First-principles data

BaSr2SnO (barium strontium tin oxide) [P4/mmm] was studied in MACE-MPA-0 (machine-learned potential), where its lowest q = 0 optical phonon frequency ν_opt (minus sign if imaginary) equals 55.00 cm⁻¹.

Within SevenNet-0 (machine-learned potential), CoIr3Sb4S4 [R3] is found to have a lowest q = 0 optical phonon frequency ν_opt (minus sign if imaginary) of 63.42 cm⁻¹.

Within AM05, Li2O [Fm-3m] is found to have a lowest q = 0 optical phonon frequency ν_opt (minus sign if imaginary) of 432.1 cm⁻¹, a one-third of the trace of the high-frequency dielectric tensor of 2.880, a static refractive index n(0) averaged over directions of 1.697 and a birefringence n_∥ − n_⊥ relative to the optic axis of 0.000. Experimentally, it has an electronic permittivity of 2.68 (infrared reflectivity) and a refractive index of 1.644 (at 589 nm, handbook value).

ScAl4P5 (scandium aluminum phosphide) [I-4] was studied in SevenNet-l3i5 (machine-learned potential), where its lowest q = 0 optical phonon frequency ν_opt (minus sign if imaginary) equals 117.4 cm⁻¹.